Computed values

| Crystal | Space group | Case | Functional | Remark | Result | measured |
|---|---|---|---|---|---|---|
| C6H3O2NCl2 | P-1 | - | r2SCAN+rVV10 | - | atomic volume 12.3 A^3/atom | volume 12.94 Å³/atom (150 K, diffraction) |
| Ca3CrN4 | Pmn2_1, No. 31 | - | r²SCAN | - | Cr 3d orbital occupancy per atom 4.2; centroid of the occupied Cr 3d PDOS (E_VBM = 0) -3.20 eV; N 2p orbital occupancy per atom 4.4; centroid of the occupied N 2p PDOS (E_VBM = 0) -1.90 eV | - |
| BiInS3 | Pnma, No. 62 | - | r2SCAN+rVV10 | - | rms vibrational amplitude of S in the a direction at 298 K 0.109 Å; S rms displacement from equilibrium along b, ⟨u_b²⟩^(1/2), at 298 K 0.100 Å; u_rms,∥c(S, 298 K) 0.100 Å | - |
| ZnP2O6 | Cc | - | r²SCAN | - | clamped-ion dielectric permittivity ε(∞) 2.48; phonon contribution to the static permittivity 3.76; n 1.58; refractive index anisotropy (Δn) 0.008; electronic zero-frequency reflectivity R(0) 0.050; α_el 9.41 Å³ per formula unit | ZnP2O6 (amorphous): refractive index 1.526 (at 546.06 nm, melt-quenched glass) |
| Sc2GeO5 | C2/c, No. 15 | antimony atom occupying a germanium lattice site | the study of a defect (r2SCAN, against HSE06's band edges) | - | ΔE_f of the defect at midgap under optimal growth conditions for its formation 0.83 eV | - |
| BaClBr | Pnma | - | HSE06 | - | unit-cell edge length a 8.093 Å; b lattice parameter 5.026 Å; c-axis lattice parameter 10.25 Å | - |
| rock-salt titanium carbide | Fm-3m, No. 225 | ε_[111] = +1%, uniaxial | GFN1-xTB (tight binding) | without LO-TO splitting | highest-frequency Γ mode without LO–TO splitting 379 1/cm | - |
| La3OsO8 | P-1, No. 2 | - | HSE06 | - | calculated E_g (direct) 1.44 eV | - |
| Ti6In2N | I4/mmm, No. 139 | - | r²SCAN | - | indium electric field gradient (V_zz) -0.02 ×10²¹ V/m²; nitrogen electric field gradient (V_zz) -0.36 ×10²¹ V/m²; nitrogen electric field gradient (EFG) asymmetry parameter 0.00; unsigned quadrupole coupling constant (QCC) of N 0.178 MHz; highest nuclear quadrupole resonance frequency of nitrogen 0.134 MHz | - |
| EuYSi4N7 | P6_3mc, No. 186 | - | r²SCAN | has imaginary modes | maximum imaginary frequency in the phonon spectrum (given as negative) -92 1/cm; highest lattice vibrational frequency 1062 1/cm; highest zone-center longitudinal optical phonon frequency 1062 1/cm | - |
| YScSi2 | Amm2 | - | HSE06 | - | electronic density of states near the Fermi level (within about 0.2 eV) 0.425 states/eV per atom; average Fermi velocity 5.386 10⁵ m/s | - |
| BaCa2O3 | P-3m1, No. 164 | - | r²SCAN | - | CBM effective mass 0.61 m0 | - |
| brookite titanium dioxide | - | conduction-band electrons | HSE06 with spin–orbit coupling | - | Seebeck coefficient α for a doping density of 1e+18/cm³ at 600 K -656 μV/K; Seebeck coefficient α for a doping density of 1e+19/cm³ at 600 K -458 μV/K; Seebeck coefficient α for a doping density of 1e+20/cm³ at 600 K -263 μV/K; Seebeck coefficient α for a doping density of 1e+21/cm³ at 600 K -91 μV/K | - |
| silicon tetrachloride | I-43m, No. 217 | at p = 0.5 GPa | HSE06+D3 | - | optical absorption threshold at 10 per micron 7.916 eV; R(589 nm) 4.995 %; real refractive index (589 nm) 1.576; 589 nm extinction coefficient 0.000; real refractive index (193 nm) 1.778; 193 nm extinction coefficient 0.000 | - |
| portlandite (calcium hydroxide) | - | - | r2SCAN and r2SCAN+rVV10 | - | ε(0) 9.2 | - |
| Ni3InN | Pm-3m | - | HSE06 | - | calculated band gap including spin-orbit coupling 0.00 eV | - |
| TiSn7O16 | Immm, No. 71 | titanium vacancy defect | r2SCAN with HSE06 band edges | - | zero-phonon line (ZPL) for hole capture at q = -1 1.90 eV; Franck–Condon relaxation energy on hole trapping by the -1 charge state 1.41 eV | - |
| Li2NpSnBr8 | P-1, No. 2 | - | r2SCAN+U | - | magnetic moment per atom 0.25 μB/atom | - |
| anticotunnite lithium oxide | - | interstitial hydrogen, defect formation energy minimized over growth conditions | r2SCAN with HSE06 band edges | - | midgap formation energy 2.37 eV | - |
| hexagonal Laves phase SmOs2 | - | Os-189 Mossbauer data | r²SCAN | - | mean isomer shift δ (vs. ¹⁸⁹Ir source) -1.38 mm/s | - |
| cubic Sc2O3 | Ia-3 | vacancy of O next to a vacancy of Sc | HSE06 | - | E_bind (Fermi level in the middle of the gap, positive means attraction) 2.56 eV; E_bind (Fermi level at the conduction band minimum, positive means attraction) -0.09 eV; E_bind (neutral pair from neutral constituents, positive means attraction) 6.24 eV | - |
| Sr2BiRuO6 | P21/c | - | r2SCAN with spin–orbit coupling | - | anisotropy constant K 0.20 MJ/m³; MAE 0.17 meV per magnetic atom | - |
| Cs3Pb2PaS6 | C2/m, No. 12 | - | r2SCAN+rVV10 | - | density of states effective mass for electrons 12 m0; effective density of states at the conduction band edge at room temperature 1e+21 cm⁻³; energy separation between the two lowest conduction bands 0.10 eV; m_h* 0.99 m0; hole DOS mass m_dh 2.2 m0; effective density of states in the valence band at room temperature 8.4e+19 cm⁻³ | - |
| Sc2ZrIr | Pnma | - | r²SCAN | - | DOS at E_F with SOC 1.05 per eV per atom; atomisation energy per atom including spin-orbit effects 5.59 eV atom⁻¹ | - |
| Ca5B4TeO14 | P4/mnc, No. 128 | - | r²SCAN | - | formation enthalpy -2.76 eV atom⁻¹ | - |
| La3O3S | R-3, No. 148 | - | r²SCAN | - | mean ε_∞ 7.59 | - |
| CuAu-ordered CuInS2 | P-4m2 | -1% biaxial strain in the (001) plane | r²SCAN | - | lowest zone-center optical phonon frequency (negative if imaginary) 66.12 1/cm | - |
| LuHCl2 | P6_3/mmc, No. 194 | - | HSE06 | - | calculated E_g (direct) 5.39 eV; calculated band gap including spin-orbit coupling 5.36 eV | - |
| Rb3Tl2InO6 | C2/m | on the lattice of Cs3Tl2InO6 | r²SCAN | - | mean nearest-neighbour distance 2.459 Å; avg. NN distance at the Rb site (6 neighbors) 2.976 Å | - |
| ordered SnCl1.5Br0.5 | Cmcm, No. 63 | - | r2SCAN+rVV10 | doubtful | CBM effective mass 0.62 m0 | - |
| RbMnP2S7 | C2 | - | r2SCAN+rVV10 | - | degree of spin polarization of the current 100 % | - |
| Hf3GaC | Cmcm, No. 63 | - | r²SCAN | - | shear modulus 111 GPa; Young's modulus 269 GPa | - |